First-principles data

Within r2SCAN+rVV10, C16H18O2 in Fdd2 is found to have a hole mass (along a) of 5.0 m_e, a hole mass (along b) of 12 m_e and a hole mass (along c) of 12 m_e.
Sr3YZn4 in P4/mmm was studied in DFT-r2SCAN, where its states at the Fermi level equals 0.64 per eV per atom.
Mg3Pt4Sc in Pmma was studied in DFT-r2SCAN, where its reflectance (450 nm) equals 56 %, its reflectance (550 nm) equals 66 %, its reflectance (633 nm) equals 71 % and its reflectance (650 nm) equals 71 %.
FeNi2 in I41/amd was studied in DFT-r2SCAN, where its reflectance (450 nm) equals 64 %, its reflectance (550 nm) equals 65 %, its reflectance (633 nm) equals 64 % and its reflectance (650 nm) equals 64 %.
Within r2SCAN+U, a random alloy of Ni0.375Mg0.625WO4 in P2/c is found to have an interaction parameter of 0.014 eV per shared site, a density of 7.27 g/cm³ and a volume above Vegard's law of 0.0 %.
Co4RhSc5 in P4/mmm was studied in DFT-r2SCAN, where its bulk modulus equals 109 GPa.
BeHgS3Zn in Imm2 (+1.5% (100) biaxial strain, out-of-plane dimension fixed) was studied in DFT-PBEsol, where its lowest optical phonon at the zone centre (negative if imaginary) equals 39.47 cm⁻¹.
CdF6Pd in R-3 was studied in r2SCAN with HSE06 band edges (remark: only lower bounds), where its p type limit above valence band equals -0.17 eV and its n type limit below conduction band equals -0.01 eV.
A neutral Mn vacancy in RbMnP in P4/nmm (24-atom cell) was studied in PBEsol+DMFT, where its largest lasting moment of a d shell in the paramagnet equals 2.746 μB and its largest instantaneous moment of a d shell equals 3.084 μB.
scheelite lanthanum niobate (+0.8% biaxial strain parallel to (001)) was studied in DFT-r2SCAN, where its volume equals 14.3 Å³ per atom. Measurements on unstrained LaNbO4 (C2/c) find a volume of 13.85 Å³/atom (diffraction).
Ba3FeNb2O9 in P-3m1 was studied in DFT-r2SCAN, where its largest atomic moment equals 3.57 μB and its lead of parallel spins over the best other order equals 4 meV per magnetic atom.
F9NiTi2 in P-3m1 was studied in DFT-PBEsol, where its density equals 3.098 g/cm³, its mean distance to the nearest neighbour equals 1.886 Å, its lattice constant a equals 5.464 Å, its lattice constant c equals 6.745 Å and its mean distance from the Ni site to its 6 nearest neighbours equals 2.007 Å.
InMg in P4/mmm was studied in DFT-r2SCAN, where its resistivity at 300 K equals 5.4 μΩ cm.
Ni2PdTe4 in Fd-3m was studied in DFT-r2SCAN, where its elastic constant (C11) equals 108 GPa, its elastic constant (C12) equals 67.8 GPa and its elastic constant (C44) equals 26.8 GPa.
Within r2SCAN shifted to the HSE06 gap, ordered ZnGe0.5Si0.5N2 in P21 is found to have a refractive index at 589 nm (at 29° from a) of 2.20, a refractive index at 589 nm (at 29° from c) of 2.21 and a refractive index at 589 nm (along b) of 2.22.
The V_I defect in Cs2TeI6 (cesium tellurium iodide) in Fm-3m was studied in DFT-HSE06, where its transition level above valence band (+1/0) equals 0.96 eV, its transition level below conduction band (+1/0) equals 0.81 eV, its transition level above valence band (0/-1) equals 1.54 eV and its transition level below conduction band (0/-1) equals 0.23 eV.
Mg5Al2 in Ibam was studied in DFT-r2SCAN, where its elastic constant (C44) equals 25.3 GPa, its elastic constant (C55) equals 31.0 GPa and its elastic constant (C66) equals 22.7 GPa.
The V_La defect in AuBaLaS2Se in Cmcm (at the defect's most favorable μ limit) was studied in r2SCAN+rVV10 with HSE06 band edges, where its formation energy with Fermi level at valence band top (charge +1) equals 2.40 eV, its formation energy with Fermi level at valence band top (charge -1) equals 3.34 eV and its formation energy with Fermi level at valence band top (charge -3) equals 4.84 eV.
TiF (titanium monofluoride) in R-3m was studied in r2SCAN+U+rVV10, where its states at the Fermi level per eV per atom of its element (Ti 3d) equals 0.27 and its states at the Fermi level per eV per atom of its element (F 2p) equals 0.009.
Within r2SCAN+rVV10, CuNbSbSi in P4/nmm is found to have a volume of 17.6 Å³ per atom.
Within WC, Cd2Mg2S3Se in Pmm2 is found to have a mean electron mass of 0.17 electron masses.
Po2Se in P63mc was studied in r2SCAN+rVV10, where its electrons per atom (filled shells, Po 6p) equals 3.7, its band centre from the valence band top (filled shells, Po 6p) equals -2.92 eV, its electrons per atom (filled shells, Se 4p) equals 4.5 and its band centre from the valence band top (filled shells, Se 4p) equals -2.22 eV.
Within GW (G₀W₀@r2SCAN), c-zirconium(IV) nitride in I-43d is found to have a calculated band gap of 1.47 eV. Experimentally, it has a band gap of 1.6 eV (cubic Th3P4 type, direct; spectroscopy combined with theory, soft X-ray spectroscopy).
A random substitutional alloy of Ti0.519Hf0.481Se2 in P-3m1 was studied in r2SCAN+rVV10, where its mixing energy equals 12.9 meV/atom, its interaction parameter equals 0.155 eV per shared site, its density equals 6.29 g/cm³ and its volume above Vegard's law equals 0.4 %.